First-principles data

| Compound | Symmetry | Case | Method | Lattice thermal cond. κ_latt ∥ c (T = 300 K, HSE06, Boltzmann eq.) [W/mK] | observed |
|---|---|---|---|---|---|
| germanium(IV) oxide | C2/m, #12 | temperature: 300 | HSE06 | 23.82 | GeO2 (P42/mnm): thermal conductivity 52.9 W/(m K) (film, 1100 nm, along c, 300 K, time-domain thermoreflectance) |
| bismuth vanadium tetraoxide | P21/c, #14 | temperature: 300 | HSE06 | 1.80 | BiVO4 (C2/c): thermal conductivity 1.74 W/(m K) (polycrystal, 96% dense, 295 K, laser flash diffusivity with DSC heat capacity) |
| Ba6ZrO8 | Fm-3m, #225 | temperature: 300 | HSE06 | 1.67 | - |
| geikielite (MgTiO3) | R-3 | temperature: 300 | HSE06 | 10.47 | thermal conductivity 6.7 W/(m K) (ceramic, 298 K, 1.7% porosity) |
| hexagonal perovskite Ba5Nb4O15 | - | temperature: 300 | HSE06 | 1.58 | - |
| magnesium germanium nitride | I-42d, #122 | temperature: 300, grain: 20 | HSE06 | 72.50 | - |